First-principles data

compound & space group & system & observed & method & remark & mean atomic volume [Å³ per atom] \\
\hline
Sc3NiSi2 & Pnma & - & - & DFT (r2SCAN) & - & 18.1 \\
Nb5Al3B & P63/mcm & - & - & DFT (r2SCAN) & - & 15.9 \\
BaIrRhB2 & I-4m2 & - & - & DFT (r2SCAN) & - & 17.6 \\
Nb2Mo2S7Se & Cm & - & - & rev-vdW-DF2 & - & 18.9 \\
NaSc2AsS2 & R3m & - & - & DFT (r2SCAN) & - & 20.6 \\
MgRuIn & Amm2 & -2.4% biaxial strain in the (001) plane & - & DFT (r2SCAN) & - & 16.5 \\
PtRhCo8 & P4/m & - & - & SevenNet-l3i5 (machine-learned potential) & - & 11.6 \\
W2TiSiC4 & P3m1 & +1% biaxial strain in the (0001) plane & - & BEEF-vdW & - & 12.5 \\
MoFe2Pt8 & C2/m & - & - & DFT (r2SCAN) & - & 14.9 \\
Ge2Se3 & R-3m & - & - & vdW-DF-cx & - & 21.7 \\
HfSi5C3Ge3 & P3m1 & - & - & DFT (PBEsol) & - & 14.8 \\
MoZn4In7Sn4Sb15Br & P1 & - & - & r2SCANh & - & 32.5 \\
In5Sn4Bi & P4/mmm & - & - & DFT (r2SCAN) & - & 27.3 \\
LaMoN3 & C2/c & - & - & DFT (r2SCAN) & - & 16.3 \\
Sr3CrSe5 & P63/mcm & - & - & DFT (r2SCAN) & - & 25.1 \\
AgBiP2Se6 & R-3 & - & volume 25.30 Å³/atom (293 K, diffraction) & DFT (r2SCAN) & - & 27.2 \\
Sc3As2Se & P-3m1 & - & - & r2SCAN+rVV10 & - & 20.3 \\
ZrTe & R-3m & - & ZrTe (P-6m2): volume 23.68 Å³/atom (diffraction) & DFT (r2SCAN) & - & 26.2 \\
La2Pt9Al & Cmmm & - & - & DFT (r2SCAN) & - & 18.5 \\
ZrPt8Al2 & Immm & - & - & DFT (r2SCAN) & - & 15.8 \\
Cs6Au2ClF3 & C2/m & - & - & r2SCAN+rVV10 & - & 32.5 \\
TiHf4 & R-3m & - & - & DFT-LDA & doubtful & 19.6 \\
YB & Cmcm & - & - & DFT (r2SCAN) & - & 18.5 \\
Sb2AsSe & C2/m & - & - & HSE12 & - & 24.8 \\
ZrIrAl & Pnma & - & - & DFT (r2SCAN) & - & 17.3 \\
Ti2TaPtN & P4/mmm & - & - & DFT (r2SCAN) & - & 14.0 \\
D022 ZrAl3 & I4/mmm & - & - & DFT (PBEsol) & - & 17.3 \\
Na4NpO5 & I4/m & - & volume 13.10 Å³/atom (298 K, diffraction) & DFT (r2SCAN) & - & 12.9 \\
CaAs2O6 & P-31m & - & - & r2SCAN+rVV10 & - & 11.4 \\
GeSb2S4 & R-3m & - & - & rev-vdW-DF2 & - & 22.3 \\
ZrRuAg2 & P4/mmm & - & - & AM05 & - & 16.4 \\
AgCu2SbTe4 & I-42m & - & - & DFT (PBEsol) & - & 28.7 \\